{"compound": "MnCr2Se2S2", "space_group": "F-43m", "method": "r2SCAN meta-GGA", "net magnetic moment [μB per atom]": 0.86, "lab value": "MnCr2Se2S2 (spinel, Fd-3m): saturation moment per atom 0.369 μB (1.5 K, extrapolated to zero field, magnetization)"}
{"compound": "orthorhombic CoPt4Rh", "space_group": "No. 65", "method": "LAK", "remark": "doubtful", "volume [Å³ per atom]": 15.3}
{"compound": "L12 Cu3Ag", "space_group": "Pm-3m", "system": "(111) surface", "method": "r2SCAN meta-GGA", "work function [eV]": 4.67}
{"compound": "orthorhombic Sn2SrTe3", "space_group": "No. 26", "system": "119Sn Mössbauer spectrum", "method": "r2SCAN+rVV10", "mean isomer shift against CaSnO3 or SnO2 [mm/s]": 3.41}
{"compound": "fluorite-type BaF2", "system": "started as C2/m", "method": "AFQMC", "volume [Å³ per atom]": 19.7, "lab value": "volume 19.86 Å³/atom (diffraction)"}
{"compound": "hexagonal Al4Pd6Sr", "space_group": "No. 187", "method": "r2SCAN meta-GGA", "unscreened plasma energy of free electrons [eV]": 3.95, "least unscreened plasma energy over polarisations [eV]": 3.87, "lowest plasmon [eV]": 15.54, "plasmonic quality −ε1/ε2 at 633 nm": 0.47, "sunlight absorbed by an opaque piece [%]": 38, "daylight through a 10 nm film [%]": 32}
{"compound": "monoclinic MgMnO5P", "space_group": "No. 9", "method": "r2SCAN+U", "vibrational free energy (50 K) [meV/atom]": 87, "vibrational free energy (100 K) [meV/atom]": 86, "vibrational free energy (200 K) [meV/atom]": 79, "vibrational free energy (298 K) [meV/atom]": 66, "vibrational free energy (600 K) [meV/atom]": -7, "vibrational free energy (1000 K) [meV/atom]": -155}
{"compound": "hexagonal Ga4Se3Te", "space_group": "No. 186", "system": "at 600 K", "method": "r2SCAN+rVV10", "frequency below which heat is carried in 100 nm grains (50%) [cm-1]": 55, "frequency below which heat is carried in 100 nm grains (90%) [cm-1]": 98}
{"compound": "orthorhombic Cu2O5Sr3", "space_group": "No. 71", "method": "PBEsol+U", "remark": "without LO-TO splitting", "highest zone-center phonon frequency [cm⁻¹]": 525}
{"compound": "triclinic C14H13NO6Zn", "space_group": "No. 2", "method": "r2SCAN+rVV10", "electrons per atom (filled shells, N 2p)": 3.7, "band centre from the valence band top (filled shells, N 2p) [eV]": -4.37, "electrons per atom (filled shells, H 1s)": 0.6, "band centre from the valence band top (filled shells, H 1s) [eV]": -5.40, "electrons per atom (filled shells, Zn 3d)": 10, "band centre from the valence band top (filled shells, Zn 3d) [eV]": -4.14}
{"compound": "triclinic GaSe2", "space_group": "No. 1", "system": "at 300 K", "method": "r2SCAN+rVV10", "median speed (heat carriers along the worst direction) [km/s]": 1.2, "median lifetime (heat carriers along the worst direction) [ps]": 19}
{"compound": "AcMg2In2", "space_group": "I4/mmm", "method": "r2SCAN meta-GGA", "electrons per atom (filled shells, Ac 6d)": 2.2, "band centre from the Fermi level (filled shells, Ac 6d) [eV]": -2.00, "electrons per atom (filled shells, Ac 5f)": 0.3, "band centre from the Fermi level (filled shells, Ac 5f) [eV]": -2.34, "electrons per atom (filled shells, In 5s)": 1.3, "band centre from the Fermi level (filled shells, In 5s) [eV]": -5.82}
{"compound": "monoclinic AsSb", "space_group": "No. 12", "method": "HSE06 hybrid DFT", "calculated band gap [eV]": 0.00, "lab value": "AsSb (R3m): band gap 0 eV (metallic, no gap)"}
{"compound": "monoclinic KHo(SO4)2·H2O", "space_group": "No. 14", "method": "r2SCAN meta-GGA", "remark": "4f levels left out", "energy above hull [meV/atom]": 0.0, "density [g/cm³]": 3.73}
{"compound": "triclinic C15H9F5N2O3", "space_group": "No. 2", "method": "HSE06 hybrid DFT", "calculated band gap [eV]": 3.51}
{"compound": "rhombohedral Cs2O6P2Sr", "space_group": "No. 166", "method": "r2SCAN meta-GGA", "mean Bader charge (Cs) [e]": 0.87, "mean Bader charge (Sr) [e]": 1.70, "mean Bader charge (P) [e]": 3.02, "mean Bader charge (O) [e]": -1.58}
{"compound": "Sc3Pd4In", "space_group": "P4/mmm", "method": "r2SCAN meta-GGA", "elastic constant (C11) [GPa]": 188, "elastic constant (C12) [GPa]": 81.0, "elastic constant (C13) [GPa]": 106, "elastic constant (C33) [GPa]": 155, "elastic constant (C44) [GPa]": 47.5, "elastic constant (C66) [GPa]": 23.5}
{"compound": "triclinic AgInSn", "space_group": "No. 1", "method": "r2SCAN meta-GGA", "interband ε2 (3 eV)": 10, "interband ε2 (5 eV)": 2.9}
{"compound": "tetragonal Ba5P2Pb", "space_group": "No. 140", "method": "r2SCAN+rVV10", "mean Bader basin volume (Ba) [Å³]": 32.5, "mean Bader basin volume (Pb) [Å³]": 67.7, "mean Bader basin volume (P) [Å³]": 37.9}
{"compound": "Na2GaAlSe4", "space_group": "I-4", "method": "r2SCAN+rVV10", "mean Bader basin volume (Na) [Å³]": 10.5, "mean Bader basin volume (Ga) [Å³]": 14.3, "mean Bader basin volume (Al) [Å³]": 6.2, "mean Bader basin volume (Se) [Å³]": 40.9}
{"compound": "monoclinic O7V2W", "space_group": "No. 14", "method": "r2SCAN+U+rVV10", "formation energy [eV per atom]": -2.34}
{"compound": "amorphous La2Si2O7", "system": "interstitial O", "method": "HSE06 hybrid DFT", "remark": "this method missed its lab check; a learned potential made the glass; only 3 of 6 sites gave a value", "standard deviation over sites of the vertical level above valence band (charge -2 to -1) [eV]": 0.19}
{"compound": "AuBiAs2", "space_group": "C2/m", "method": "r2SCAN meta-GGA", "field gradient Vzz (Bi) [×10²¹ V/m²]": -27.0, "field gradient's asymmetry (Bi)": 0.82, "quadrupole coupling size (Bi) [MHz]": 276, "highest NQR line (Bi) [MHz]": 43.3, "field gradient Vzz (As) [×10²¹ V/m²]": 7.17, "field gradient's asymmetry (As)": 0.94}
{"compound": "film of Co2FeAl(110) on TiNiSn(110)", "method": "r2SCAN+rVV10 with HSE06 band edges", "remark": "this method failed a lab check: a barrier's change between two metals on one substrate", "electron barrier [eV]": 0.17, "hole barrier [eV]": 0.42}